| Crystal | Symmetry | Case | experiment | Method | Result |
|---|---|---|---|---|---|
| NaCl-type rubidium iodide (RbI) | - | - | linear thermal expansion coefficient = 41.5 10⁻⁶/K (300 K), Grüneisen parameter = 1.511 (rock salt, single crystal, 298 K), heat capacity = 53.2 J/(mol K) (298.15 K, evaluated compilation), standard entropy = 118 J/(mol K) (cubic, 298 K) | PET-OMAD-S (machine-learned potential) | mean linear expansion coefficient α at room temperature 43.62 ppm/°C; macroscopic Grüneisen parameter at room temperature 1.663; heat capacity at constant pressure (300 K) 52.82 J/(mol K); S(298.15 K) 120.52 J/(mol K) |
| ordered AlAs0.75P0.25 | P-43m | - | - | GGA-PBEsol | mean linear expansion coefficient α at room temperature 3.677 ppm/°C; macroscopic Grüneisen parameter at room temperature 0.517; heat capacity at constant pressure (300 K) 43.54 J/(mol K); S(298.15 K) 52.08 J/(mol K); birefringence (n_e − n_o) 0.000 |
| zinc telluride (ZnTe) | F-43m | - | linear thermal expansion coefficient = 8.19 10⁻⁶/K (cubic, 283 K), Grüneisen parameter = 0.07 (zincblende, low-temperature limit, from thermal expansion), heat capacity = 51 J/(mol K) (cubic, 300 K), standard entropy = 79.496 J/(mol K) | PET-OMAD-S (machine-learned potential) | mean linear expansion coefficient α at room temperature 8.358 ppm/°C; macroscopic Grüneisen parameter at room temperature 0.864; heat capacity at constant pressure (300 K) 48.36 J/(mol K); S(298.15 K) 81.62 J/(mol K) |
| rock-salt ScSb | Fm-3m | - | - | GGA-PBEsol | mean linear expansion coefficient α at room temperature 11.02 ppm/°C; macroscopic Grüneisen parameter at room temperature 1.474; heat capacity at constant pressure (300 K) 48.38 J/(mol K); S(298.15 K) 71.24 J/(mol K) |
| wolframite-type ScTaO4 | P2/c | - | - | PET-OMAD-S (machine-learned potential) | mean linear expansion coefficient α at room temperature 4.042 ppm/°C; macroscopic Grüneisen parameter at room temperature 0.781; heat capacity at constant pressure (300 K) 113.58 J/(mol K); S(298.15 K) 108.72 J/(mol K) |
| Ba2SrAl3Ge3H3 | R3 | - | - | PET-OMAD-S (machine-learned potential) | mean linear expansion coefficient α at room temperature 17.20 ppm/°C; macroscopic Grüneisen parameter at room temperature 1.478; heat capacity at constant pressure (300 K) 233.2 J/(mol K); S(298.15 K) 328.9 J/(mol K) |
| BrClH2Sr2 | P4mm | - | - | GGA-PBEsol | mean linear expansion coefficient α at room temperature 21.41 ppm/°C; macroscopic Grüneisen parameter at room temperature 1.606; heat capacity at constant pressure (300 K) 114.72 J/(mol K); S(298.15 K) 167.88 J/(mol K) |
| ordered Mg0.75Cd0.25O | Pm-3m | - | - | GGA-PBEsol | mean linear expansion coefficient α at room temperature 12.84 ppm/°C; macroscopic Grüneisen parameter at room temperature 1.866; heat capacity at constant pressure (300 K) 41.76 J/(mol K); S(298.15 K) 39.36 J/(mol K) |
| OsAl | Pm-3m | - | - | GGA-PBEsol | mean linear expansion coefficient α at room temperature 7.197 ppm/°C; macroscopic Grüneisen parameter at room temperature 1.976; heat capacity at constant pressure (300 K) 45.82 J/(mol K); S(298.15 K) 55.44 J/(mol K) |
| fcc titanium (Ti) | - | - | Ti (P63/mmc): Grüneisen parameter = 1.18 (at normal volume (V/V0 = 1)); Ti (hcp, P63/mmc): heat capacity = 25.2 J/(mol K); Ti (hexagonal, P63/mmc): standard entropy = 30.7 J/(mol K) (298 K); Ti (α, hcp, P63/mmc): linear thermal expansion coefficient = 8.2 10⁻⁶/K (polycrystal, 293 to 573 K) | GGA-PBEsol | mean linear expansion coefficient α at room temperature 8.009 ppm/°C; macroscopic Grüneisen parameter at room temperature 1.110; heat capacity at constant pressure (300 K) 25.05 J/(mol K); S(298.15 K) 34.74 J/(mol K) |
| ordered BaAl0.5Ga0.5SiH | Cm | - | - | PET-OMAD-S (machine-learned potential) | mean linear expansion coefficient α at room temperature 15.11 ppm/°C; macroscopic Grüneisen parameter at room temperature 1.363; heat capacity at constant pressure (300 K) 76.40 J/(mol K); S(298.15 K) 104.20 J/(mol K) |
| rock-salt TiC | Fm-3m | at 6 GPa | TiC (Fm-3m) at ambient pressure: linear thermal expansion coefficient = 7.6 10⁻⁶/K (298 to 1123 K), heat capacity = 34.3 J/(mol K) (298 K), standard entropy = 24.23 J/(mol K) (298 K) | GGA-PBEsol | mean linear expansion coefficient α at room temperature 4.815 ppm/°C; macroscopic Grüneisen parameter at room temperature 1.485; heat capacity at constant pressure (300 K) 33.36 J/(mol K); S(298.15 K) 22.96 J/(mol K) |